First-principles data

formula  symmetry  case  theory  theoretical energy gap [eV]  experimental value
KNaO  Fddd, no. 70  -  HSE06  3.21  -
LaNi5H6  P3m1  -  r2SCAN  0.00  -
ordered Ga$_{0.2}$Al$_{0.8}$Sb  R3m, no. 160  -  PBE+D3(BJ)  0.65  Ga0.2Al0.8Sb (alloy, F-43m): band gap = 1.49 eV (300 K, cast ingot, p-type 8.6e17 to 2.8e18 cm-3, optical)
As$_2$Xe  P6$_3$/mmc, no. 194  -  HSE06  1.72  -
Ca$_3$BN$_3$  P4/mmm, no. 123  -  HSE06  1.43  -
palladinite (PdO)  -  -  HSE06  0.93  band gap = 1.0 eV
LaCuMgSe$_3$  Cmcm, no. 63  -  r2SCAN+rVV10  1.26  -
Ta$_2$O$_5$  Cmmm, no. 65  -  BLYP  2.09  Ta2O5 (phase not stated): band gap = 4.0 eV (n-type)
Li2O  Fm-3m  -  PBE0@PBE  7.30  band gap = 8.0 eV (single crystal)
zinc-blende BP  -  under an applied pressure of 20 GPa  HSE06@PBE  1.82  BP (zinc blende, F-43m) at ambient pressure: band gap = 2.0 eV
YScGa$_2$N$_4$  P4mm, no. 99  -  LDA  0.42  -
LiCoAlF$_6$  P4$_2$nm, no. 102  -  r2SCAN+U  4.07  -
CdI2-type MnI$_2$  -  -  HSE06  3.78  MnI2 (P-3m1): band gap = 4.4 eV (film, 1 layer, scanning tunnelling microscopy and spectroscopy)
Li$_2$TiN$_2$  P$\bar{4}$m2, no. 115  -  HSE06  2.48  -
Mn(OH)$_3$  Cc, no. 9  -  r2SCAN+U+rVV10  0.45  -
half-Heusler TiCoAs  F-43m  -  B3LYP  2.27  -
Na2S2O8  P-1  -  r2SCAN  4.44  -
ordered Sr$_{0.5}$Ca$_{1.5}$ZnAs$_2$  Amm2, no. 38  -  RPBE+D3+SOC  0.38  -
RbCu$_3$O$_2$  C2/c, no. 15  -  DD-r2SCANH with spin-orbit coupling  3.58  -
LiPbBr$_3$  Pnma, no. 62  -  HSE06  4.01  -
PbHgS$_2$  R3m, no. 160  -  LDA  0.64  -
calcite CaCO$_3$  -  under an applied pressure of 20 GPa  PBE  5.18  -
4H-CdI2  P63mc  -  HSE06@PBE  2.99  band gap = 3.47 eV (an indirect gap, at an unstated temperature, from the absorption edge)
Ba$_4$Si$_{23}$  Pm$\bar{3}$n, no. 223  -  r2SCAN  0.00  band gap = 0 eV (a metal, no gap)